{"formula": "Zn2GeO4", "sg": "I-42d", "xc": "r²SCAN", "remark": "without LO-TO splitting", "highest Γ-point phonon frequency [cm-1]": 775, "observed": "Zn2GeO4 (R-3): highest zone-centre phonon 802 cm⁻¹ (micro-Raman)"}
{"formula": "Ga3VO7", "sg": "R3m", "case": "-1% biaxial strain in the (11-20) plane", "xc": "GGA-PBEsol", "remark": "without LO-TO splitting", "highest Γ-point phonon frequency [cm-1]": 1000}
{"formula": "MgAg5 intermetallic", "sg": "#12", "xc": "GGA-PBEsol", "remark": "without LO-TO splitting", "highest Γ-point phonon frequency [cm-1]": 229}
{"formula": "LiTiPdIn intermetallic", "sg": "#216", "xc": "BEEF-vdW", "remark": "without LO-TO splitting", "highest Γ-point phonon frequency [cm-1]": 434}
{"formula": "ScPdAg intermetallic", "sg": "#63", "case": "shear strain of +3% between the [010] and [100] directions", "xc": "GGA-PBEsol", "remark": "without LO-TO splitting", "highest Γ-point phonon frequency [cm-1]": 249}
{"formula": "BaSrFe4O8 (barium strontium iron oxide)", "sg": "#162", "xc": "PBEsol+U", "remark": "without LO-TO splitting", "highest Γ-point phonon frequency [cm-1]": 796}
{"formula": "BaSr2MgO", "sg": "P4/mmm", "xc": "HSE", "remark": "without LO-TO splitting", "highest Γ-point phonon frequency [cm-1]": 200}
{"formula": "VFe4AlGe2 (vanadium iron aluminum germanide)", "sg": "#166", "case": "lattice fixed to that of VFe4AlSi2", "xc": "GGA-PBEsol", "remark": "without LO-TO splitting", "highest Γ-point phonon frequency [cm-1]": 393}
{"formula": "LiZrSe2 (lithium zirconium selenide)", "sg": "#164", "case": "+1.5% uniaxial deformation along [0001], cell otherwise fixed", "xc": "HSEsol", "remark": "without LO-TO splitting", "highest Γ-point phonon frequency [cm-1]": 321}
{"formula": "Bi2FeIrO8 (bismuth iron iridium oxide)", "sg": "#65", "xc": "r2SCAN+U", "remark": "has imaginary modes; without LO-TO splitting", "highest Γ-point phonon frequency [cm-1]": 609}
{"formula": "CeMgNi4 intermetallic", "sg": "#216", "xc": "r²SCAN", "remark": "without LO-TO splitting", "highest Γ-point phonon frequency [cm-1]": 308}
{"formula": "RbMg4P2As", "sg": "P4/mmm", "case": "+2.4% uniaxial strain along [100]", "xc": "HSE", "remark": "without LO-TO splitting", "highest Γ-point phonon frequency [cm-1]": 357}
{"formula": "Ti2NbAl3 intermetallic", "sg": "#164", "xc": "PET-OMAD-S (machine-learned potential)", "remark": "without LO-TO splitting", "highest Γ-point phonon frequency [cm-1]": 344}
{"formula": "Na2ZnO2 (sodium zinc oxide)", "sg": "#139", "xc": "PET-OMat-S (machine-learned potential)", "remark": "without LO-TO splitting", "highest Γ-point phonon frequency [cm-1]": 724}
{"formula": "V5Pt", "sg": "C2/m", "xc": "HSE", "remark": "without LO-TO splitting", "highest Γ-point phonon frequency [cm-1]": 366}
{"formula": "YBiMg2O6 (yttrium bismuth magnesium oxide)", "sg": "#146", "xc": "r²SCAN", "remark": "without LO-TO splitting", "highest Γ-point phonon frequency [cm-1]": 621}
{"formula": "BaAl2ZrO6 (barium aluminum zirconium oxide)", "sg": "#14", "xc": "MACE-MPA-0 (machine-learned potential)", "remark": "without LO-TO splitting", "highest Γ-point phonon frequency [cm-1]": 934}
{"formula": "BaSr2O3 (barium strontium oxide)", "sg": "#164", "xc": "r²SCAN", "remark": "without LO-TO splitting", "highest Γ-point phonon frequency [cm-1]": 433}
{"formula": "YAgSe2 (yttrium silver selenide)", "sg": "#113", "xc": "r²SCAN", "remark": "without LO-TO splitting", "highest Γ-point phonon frequency [cm-1]": 197}
{"formula": "full-Heusler Fe2TaAl", "sg": "#225", "xc": "r²SCAN", "remark": "without LO-TO splitting", "highest Γ-point phonon frequency [cm-1]": 349}
{"formula": "rhombohedral Bi2Te3", "case": "uniaxial strain ∥ [1-100]: -3.6%", "xc": "r2SCAN+D3(BJ)", "remark": "without LO-TO splitting", "highest Γ-point phonon frequency [cm-1]": 150, "observed": "unstrained Bi2Te3 (rhombohedral, R-3m): highest zone-centre phonon 133 cm⁻¹ (300 K, Raman)"}
{"formula": "Ag2ZnSiS3Se", "sg": "#8", "xc": "r²SCAN", "remark": "without LO-TO splitting", "highest Γ-point phonon frequency [cm-1]": 500}
{"formula": "VPd2Cu intermetallic", "sg": "#123", "xc": "GGA-PBEsol", "remark": "without LO-TO splitting", "highest Γ-point phonon frequency [cm-1]": 266}
{"formula": "Mg2SiO4", "sg": "#164", "xc": "r2SCAN+D3(BJ)-ATM", "remark": "without LO-TO splitting", "highest Γ-point phonon frequency [cm-1]": 989, "observed": "Mg2SiO4 (Fd-3m): highest zone-centre phonon 834 cm⁻¹ (Raman)"}